Simulation summary

Be1 Sb2 Si1 (I-42d) was studied in r2SCAN, where its E_form equals 0.03 eV atom⁻¹.

Within r2SCAN+rVV10, Mg1 P1 Te1 Y1(001) surface (Pnma) is found to have a specific surface energy of 0.74 J m⁻².

Within r2SCAN, Al4 Ni1 Pt3 (R3) is found to have an ε2^inter(0.5 eV) of 8.0, an ε2^inter(0.75 eV) of 19, an ε2^inter(1 eV) of 38, an ε2^inter(1.25 eV) of 41, an ε2^inter(1.5 eV) of 32 and an ε2^inter(2 eV) of 16.

Within r2SCAN+rVV10, Cs2 Hg1 Te2 (I4/mmm) is found to have a cesium electric field gradient (Vzz) of 11.2 ×10²¹ V/m², a Cs-site field-gradient asymmetry parameter of 0.00, a magnitude of CQ(Cs) of 0.932 MHz, a highest pure quadrupole resonance frequency of cesium of 0.200 MHz, a tellurium electric field gradient (Vzz) of 52.8 ×10²¹ V/m² and a Te-site field-gradient asymmetry parameter of 0.00.

F replacing Se (FSe) in Cu1 Se2 Y1 (P2/m) (2n position, fractional coordinates 0.26, 0.5, 0.17, growth limit with the lowest E_form for this defect) was studied in r2SCAN with HSE06 band edges, where its defect formation energy with EF halfway between the VBM and CBM equals 1.58 eV.

Mn3 O6 Sn1 (Pc) was studied in r2SCAN+U, where its K0 equals 150 GPa.

Ni1 Ru3 (P63/mmc) (at 8 GPa) was studied in PBEsol+DMFT, where its long-time d-shell moment in the paramagnet (maximum over sites) equals 0.148 μB, its largest equal-time local magnetic moment of any d shell equals 1.573 μB and its quasiparticle mass enhancement equals 1.298.

A disordered solid solution of LaY0.875In0.125O3 (Pnma) was studied in r2SCAN, where its average yttrium–oxygen nearest-neighbour (NN) separation equals 2.26 Å and its average indium–oxygen nearest-neighbour (NN) separation equals 2.20 Å.

ordered Si1.5Ge0.5C3 (Cm) ((100) plane strained biaxially by +1.5%, remaining dimensions unchanged) was studied in HSE06, where its softest optical mode frequency at q = 0 (negative if unstable) equals 173.6 1/cm.

B4 Fe3 V1 (P-4m2) was studied in r2SCAN, where its magnetic moment per atom equals 0.78 μB per atom.

Sr2MgSnO5 (Cmc21) was studied in HSE06, where its computed minimum direct band gap equals 3.95 eV, its computed SOC-corrected band gap equals 3.79 eV and its computed lowest direct bandgap including spin-orbit interaction equals 3.93 eV.

amorphous SiO2/largely crystalline HfO2 with a mixed oxide layer of 75% Zr and 25% Ga was studied in r2SCAN (remark: a learned potential made the glass), where its gate threshold voltage shift equals -0.152 V, its additional thickness equals 2.529 Å and its formation energy per cation from the crystalline oxide equals 0.383 eV.

Ca1 Ga1 In1 La1 (F-43m) was studied in PBEsol+D3, where its softest optical mode frequency at q = 0 (negative if unstable) equals 99.17 1/cm.

Within r2SCAN, Au4 Bi3 Ga2 (C2/m) is found to have a mean atomic volume of 22.6 Å^3/atom.

Pb4Nb2O9 (P63/m) was studied in LDA, where its computed bandgap energy equals 2.59 eV.

F5 Gd1 Rb2 (Pnma) was studied in r2SCAN, where its rubidium electric field gradient (Vzz) equals 3.13 ×10²¹ V/m², its Rb-site field-gradient asymmetry parameter equals 0.74, its magnitude of CQ(Rb) equals 10.1 MHz, its highest pure quadrupole resonance frequency of rubidium equals 5.50 MHz, its gadolinium electric field gradient (Vzz) equals -11.1 ×10²¹ V/m² and its Gd-site field-gradient asymmetry parameter equals 0.34.

ordered Ga0.8Al0.2Sb (Imm2) (under +4.5% shear between [001] and [010]) was studied in PBEsol, where its softest optical mode frequency at q = 0 (negative if unstable) equals 45.71 1/cm.

Within r2SCAN, La1 O4 Ta1 (P21) (remark: no self-trapped carrier was found) is found to have an electron self-trapping energy of 0.00 eV.

Within r2SCAN, a neutral Al vacancy defect (VAl) in Al1 Ga5 N6 (Pmm2) (48 atoms per supercell) is found to have a net spin magnetic moment per cell of 3 μB and a maximum local spin moment of 0.564 μB.

anti-rutile Ti2N was studied in PBEsol, where its mean atomic volume equals 12.0 Å^3/atom. When it is measured, the volume is 12.37 Å³/atom (diffraction).

ordered Hf0.5Ti0.5O2 (P2/c) was studied in r2SCAN, where its K0 equals 167 GPa. In experiments on Hf0.5Ti0.5O2 (columbite-type (alpha-PbO2), disordered cations, Pbcn), the bulk modulus is 147 GPa (ceramic, 300 K, high-pressure x-ray diffraction).

Within r2SCAN+rVV10, amorphous Ge20Sb29Si20Te31 (remark: a learned potential made the glass) is found to have a specific mass of 5.15 g cm⁻³.

Within r2SCAN, Ag1 Rh1 S4 Sn1 (Imma) is found to have a shear modulus μ of 34.3 GPa, a tensile modulus of 90.9 GPa, a Poisson's ratio of 0.33, a volumetric mass density of 5.35 g cm⁻³, a bulk modulus under hydrostatic loading of 87.1 GPa and a universal anisotropy of 0.42.

beta-MoB2 (R-3m) was studied in r2SCAN, where its average volume of molybdenum atoms by Bader partitioning equals 12.1 Å³ and its average volume of boron atoms by Bader partitioning equals 7.6 Å³.

Ag4CuCl5 (R3m) was studied in HSE06, where its mean atomic volume equals 25.9 Å^3/atom.

Mn1 Pd2 Pt9 (P4/mmm) was studied in r2SCAN, where its computed bandgap energy equals 0.00 eV.

The (01-11) surface of Co2AlSi2 (P-3m1) (ending in Si over Co) was studied in r2SCAN, where its work function equals 4.68 eV.

Within r2SCAN, Na4MnCr3Se8 (R-3m) is found to have a computed band gap Eg of the nonmetallic spin channel of 1.84 eV.

F6 Fe1 Mg1 (R-3) was studied in PET-OMat-S (machine-learned potential), where its softest optical mode frequency at q = 0 (negative if unstable) equals 98.51 1/cm.

Si1 Zr3(101) surface (P42/n) was studied in r2SCAN, where its work function equals 3.50 eV.

Within r2SCAN, Cu1 Ni3 Sc2 (P63/mmc) is found to have a resistivity × MFP, worst axis of 23.7 ×10⁻¹⁶ Ω m².

GeSiCSn (I212121) was studied in evGW@r2SCAN, where its computed bandgap energy equals 0.86 eV.